We ran r2SCAN+rVV10 on Ba2Ag3US6 [C2/m] and found that its 4d-projected electron count per Ag site in the occupied bands is 9.8, its VBM-referenced center of mass of the occupied Ag 4d partial DOS is -3.54 eV, its 5p-projected electron count per Ba site in the occupied bands is 6.0, its VBM-referenced center of mass of the occupied Ba 5p partial DOS is -12.68 eV, its 6d-projected electron count per U site in the occupied bands is 2.7 and its 5f-projected electron count per U site in the occupied bands is 2.9. When BaCaGe2O6 [Fm-3m] is calculated with SCAN, the cell volume per atom is 11 Å³/atom. As measured, unstrained MnPd (Pm-3m) has a volume of 15.63 Å³/atom (diffraction). We ran PET-OMat-S (machine-learned potential) on B2 MnPd [Pm-3m] (+1% biaxial strain in the (110) plane) (remark: not the ground state) and found that its cell volume per atom is 15 Å³/atom. We ran SevenNet-0 (machine-learned potential) on W2IrPt [Pmm2] ((3,3) superlattice) and found that its cell volume per atom is 15 Å³/atom. When Ta8Co [I4/mmm] is calculated with r2SCAN meta-GGA, the volume magnetization μ0M is 0.026 T and the spin polarization at the Fermi level is 8 %. When MgScInSe3 [Cmcm] is calculated with r2SCAN+rVV10, the electron effective mass me* along the a direction is 0.57 m0, the electron mass parallel to the b-axis is 0.84 m0 and the electron effective mass along the c axis is 1.4 m0. When CSi3 [C2/m] is calculated with GFN1-xTB (tight binding), the frequency of the lowest Γ-point optical mode (negative values denote imaginary frequencies) is 93.62 cm-1. We ran r2SCAN meta-GGA on CaHfN2 [Imma] (C2/m order) and found that its ΔHf is -1.7 eV per atom. We ran r2SCAN meta-GGA on SrZnGa [Imm2] and found that its lattice parameter along the a axis is 4.628 angstrom, its lattice constant b is 7.665 angstrom, its c is 7.957 angstrom, its density is 5.241 g/cc, its mean distance to the closest neighbouring atom is 2.851 angstrom and its shortest interatomic distance d_min is 2.670 angstrom. When Sr3Mg2Zn9 [Immm] is calculated with r2SCAN meta-GGA, the interband part of Im ε(ω) at a photon energy of 0.5 eV is 87, the interband part of Im ε(ω) at a photon energy of 0.75 eV is 68, the interband part of Im ε(ω) at a photon energy of 1 eV is 47, the interband part of Im ε(ω) at a photon energy of 1.25 eV is 39, the interband part of Im ε(ω) at a photon energy of 1.5 eV is 30 and the interband part of Im ε(ω) at a photon energy of 2 eV is 20. We ran r2SCAN meta-GGA on Mg2GaGe [Amm2] and found that its unscreened free-carrier plasma energy ħω_p is 4.77 eV, its lowest unscreened intraband plasma energy over electric-field directions is 3.90 eV, its lowest plasmon energy is 13.99 eV, its solar-weighted absorptance of an optically thick sample is 47 %, its visible light transmission (VLT) through a 10 nm film is 15 % and its energy width ΔE of the hyperbolic window is 0.46 eV. When Ba6Hf3TaMoTcO18 [Pm] is calculated with r2SCAN meta-GGA, the energy of the lowest non-ferromagnetic order relative to the ferromagnetic state is -78 meV per magnetic atom. We ran r2SCAN meta-GGA on CrV3Se6 [R3] and found that its 3d-projected electron count per Cr site in the occupied bands is 4.8, its barycentre of the filled part of the Cr 3d band referenced to the Fermi energy is -2.46 eV, its 3d-projected electron count per V site in the occupied bands is 3.7, its barycentre of the filled part of the V 3d band referenced to the Fermi energy is -1.83 eV, its 4p-projected electron count per Se site in the occupied bands is 4.6 and its barycentre of the filled part of the Se 4p band referenced to the Fermi energy is -3.25 eV. We ran HSE06 hybrid DFT on FeAl [Imma] (remark: doubtful: it relaxed to a cell whose proportions differ from the given one's by over 8%) and found that its frequency of the lowest Γ-point optical mode (negative values denote imaginary frequencies) is 165.7 cm-1. When InAlF6 [R-3] is calculated with r2SCAN meta-GGA (remark: without LO-TO splitting), the highest phonon wavenumber at q = 0 (without LO–TO splitting) is 643 cm-1. When Zr2NiZn3 [P63/mmc] is calculated with r2SCAN meta-GGA, the interband part of Im ε(ω) at a photon energy of 0.5 eV is 62, the interband part of Im ε(ω) at a photon energy of 0.75 eV is 58, the interband part of Im ε(ω) at a photon energy of 1 eV is 45, the interband part of Im ε(ω) at a photon energy of 1.25 eV is 33, the interband part of Im ε(ω) at a photon energy of 1.5 eV is 28 and the interband part of Im ε(ω) at a photon energy of 2 eV is 17. When NiMnSb(111) on top of hexagonal BN(0001) is calculated with r2SCAN+rVV10 (remark: this method failed a lab check: work of separation), the separation work is 0.40 J m-2. We ran r2SCAN meta-GGA on NiCu2Al4 [I4/mmm] and found that its R at λ = 450 nm is 63 %, its R at λ = 550 nm is 64 %, its R at λ = 633 nm is 58 % and its R at λ = 650 nm is 57 %. When VSbO4 (P42/mnm) is measured, the density is 5980 kg/m³, or 5.98 g/cm³. We ran r2SCAN meta-GGA on VSbO4 (vanadium antimonate) [I41/amd] and found that its density is 4.85 g/cc and its cohesive energy of the solid is 5.07 eV per atom. When Rb2TiF8 [C2/m] is calculated with r2SCAN meta-GGA, the calculated direct gap Eg^dir is 3.43 eV. We ran r2SCAN+U+rVV10 on Na6FeBr6Cl2 [Fm-3m] and found that its mean atomic spin moment of iron including its induced spin density is 4 μ_B. We ran r2SCAN meta-GGA on FeIr3 [Cmmm] and found that its DOS(EF) is 0.80 per eV per atom. We ran HSE06 hybrid DFT on Hf-site W complexed with Hf-site Si in baddeleyite-type hafnium oxide (remark: some electrons of Si_Hf–W_Hf(-3) may be the host's own) and found that its net spin magnetic moment ms at defect charge -3 is 1 μ_B. When BaZrO3(110) on top of t-HfO2(001), lattice match 2 is calculated with r2SCAN+rVV10, the separation work is 2.06 J m-2, the shortest interatomic distance across the interface is 2.06 angstrom and the interfacial dipole is -2.43 eV.